With r2SCAN, we obtain for HfNi2Ru4Zn (space group Amm2) (-2.25% biaxial strain parallel to (001), zero out-of-plane strain) an electronic DOS in a window of about ±0.2 eV centered on the Fermi energy of 0.846 states/eV per atom, an E_strained − E_unstrained of 23.74 meV atom⁻¹ and an average in-plane stress (σxx + σyy)/2 (tensile > 0) of -13.14 GPa.

With optPBE-vdW, we obtain for PtAu5 (space group C2/m) an electronic DOS in a window of about ±0.2 eV centered on the Fermi energy of 0.335 states/eV per atom.

Calculations on In3AlN3As (space group Pmm2) with revTPSS yield an electronic DOS in a window of about ±0.2 eV centered on the Fermi energy of 0.111 states/eV per atom.

With HSE12s, we obtain for MgHf2Sn (space group P4/mmm) an electronic DOS in a window of about ±0.2 eV centered on the Fermi energy of 0.627 states/eV per atom and an average Fermi velocity of 5.114 10⁵ m/s.

With r2SCAN, we obtain for the InSn2Se4(1 1 0) surface (space group I-42d) (film thickness 7.0 Å) an electronic DOS in a window of about ±0.2 eV centered on the Fermi energy of 0.259 states/eV per atom.

Calculations on the (110) surface of Nb2VMo (space group F-43m) (4.5 Å film) with r2SCAN yield an electronic DOS in a window of about ±0.2 eV centered on the Fermi energy of 1.380 states/eV per atom.

Calculations on the BaMg2AgGa(1 0 0) surface (space group I4mm) (film thickness 4.7 Å) with optB88-vdW (remark: doubtful) yield an electronic DOS in a window of about ±0.2 eV centered on the Fermi energy of 0.762 states/eV per atom.

With LDA, we obtain for Sr2Cr3As2O2 (space group I-4m2) (-3% biaxial strain parallel to (001), zero out-of-plane strain) an electronic DOS in a window of about ±0.2 eV centered on the Fermi energy of 0.605 states/eV per atom, a spin polarisation near the Fermi level of 44.21 % and a max. atomic spin moment ms of 2.988 Bohr magnetons. In the lab, unstrained Sr2Cr3As2O2 (I4/mmm) shows an ordered moment of 2.19 μB (for Cr, 4 K, neutron powder diffraction).